{"compound": "LaNbO₄ (lanthanum orthoniobate)", "space_group": "No. 88", "method": "DFT (r2SCAN)", "slope of ω(P) for the highest-energy phonon [cm-1/GPa]": 2.1, "−∂ln ν/∂ln V for the topmost phonon mode": 0.31, "lowest mode gamma of vibrations at 50 cm-1 or higher": -2.2, "volumetric elastic modulus [GPa]": 117, "experimental value": "LaNbO4 (C2/c): bulk modulus 111 GPa (high-pressure study to 3.3 GPa)"}
{"compound": "La2Zr2O7", "space_group": "Fd-3m", "method": "DFT (r2SCAN)", "slope of ω(P) for the highest-energy phonon [cm-1/GPa]": 4.9, "−∂ln ν/∂ln V for the topmost phonon mode": 1.12, "lowest mode gamma of vibrations at 50 cm-1 or higher": 0.5, "volumetric elastic modulus [GPa]": 170, "experimental value": "bulk modulus 168 GPa (powder, synchrotron XRD in a diamond anvil cell)"}
{"compound": "Bi₈Te₉", "space_group": "No. 166", "method": "r2SCAN+rVV10", "slope of ω(P) for the highest-energy phonon [cm-1/GPa]": 2.3, "−∂ln ν/∂ln V for the topmost phonon mode": 0.50, "lowest mode gamma of vibrations at 50 cm-1 or higher": 0.0, "volumetric elastic modulus [GPa]": 30}
{"compound": "B2 ScPd", "method": "DFT (r2SCAN)", "slope of ω(P) for the highest-energy phonon [cm-1/GPa]": 3.4, "−∂ln ν/∂ln V for the topmost phonon mode": 2.60, "lowest mode gamma of vibrations at 50 cm-1 or higher": 2.6, "volumetric elastic modulus [GPa]": 121}
{"compound": "ZnPtF6", "space_group": "R-3", "method": "DFT (r2SCAN)", "slope of ω(P) for the highest-energy phonon [cm-1/GPa]": 2.8, "−∂ln ν/∂ln V for the topmost phonon mode": 0.18, "lowest mode gamma of vibrations at 50 cm-1 or higher": -0.04, "volumetric elastic modulus [GPa]": 39}
{"compound": "NbAs (niobium monoarsenide)", "space_group": "No. 187", "method": "DFT (r2SCAN)", "slope of ω(P) for the highest-energy phonon [cm-1/GPa]": 2.0, "−∂ln ν/∂ln V for the topmost phonon mode": 1.26, "lowest mode gamma of vibrations at 50 cm-1 or higher": 1.26, "volumetric elastic modulus [GPa]": 163, "experimental value": "NbAs (tetragonal, I41md): bulk modulus 179.6 GPa (powder, 300 K, high-pressure XRD)"}
{"compound": "antiperovskite Sr₃BiN", "method": "r2SCAN+rVV10", "slope of ω(P) for the highest-energy phonon [cm-1/GPa]": 7.6, "−∂ln ν/∂ln V for the topmost phonon mode": 1.56, "lowest mode gamma of vibrations at 50 cm-1 or higher": 0.4, "volumetric elastic modulus [GPa]": 49}
{"compound": "La₃BiO₇", "space_group": "No. 63", "method": "DFT (r2SCAN)", "slope of ω(P) for the highest-energy phonon [cm-1/GPa]": 6.5, "−∂ln ν/∂ln V for the topmost phonon mode": 1.35, "lowest mode gamma of vibrations at 50 cm-1 or higher": 0.0, "volumetric elastic modulus [GPa]": 135}
{"compound": "Si₃C", "space_group": "No. 115", "method": "DFT (r2SCAN)", "slope of ω(P) for the highest-energy phonon [cm-1/GPa]": 4.9, "−∂ln ν/∂ln V for the topmost phonon mode": 1.03, "volumetric elastic modulus [GPa]": 132}
{"compound": "ZnAl₂GeN₄", "space_group": "No. 121", "method": "DFT (r2SCAN)", "slope of ω(P) for the highest-energy phonon [cm-1/GPa]": 4.5, "−∂ln ν/∂ln V for the topmost phonon mode": 1.20, "lowest mode gamma of vibrations at 50 cm-1 or higher": 0.32, "volumetric elastic modulus [GPa]": 200}
{"compound": "CsNb(PO₄)₂", "space_group": "No. 12", "method": "DFT (r2SCAN)", "slope of ω(P) for the highest-energy phonon [cm-1/GPa]": 6.2, "−∂ln ν/∂ln V for the topmost phonon mode": 0.12, "lowest mode gamma of vibrations at 50 cm-1 or higher": -1.1, "volumetric elastic modulus [GPa]": 25}
{"compound": "pyrite-type nickel diselenide", "method": "DFT (r2SCAN)", "slope of ω(P) for the highest-energy phonon [cm-1/GPa]": 1.2, "−∂ln ν/∂ln V for the topmost phonon mode": 0.35, "lowest mode gamma of vibrations at 50 cm-1 or higher": 0.04, "volumetric elastic modulus [GPa]": 77}
{"compound": "SrSi₇P₁₀", "space_group": "No. 1", "method": "DFT (r2SCAN)", "slope of ω(P) for the highest-energy phonon [cm-1/GPa]": 5.3, "−∂ln ν/∂ln V for the topmost phonon mode": 0.59, "lowest mode gamma of vibrations at 50 cm-1 or higher": -0.04, "volumetric elastic modulus [GPa]": 58}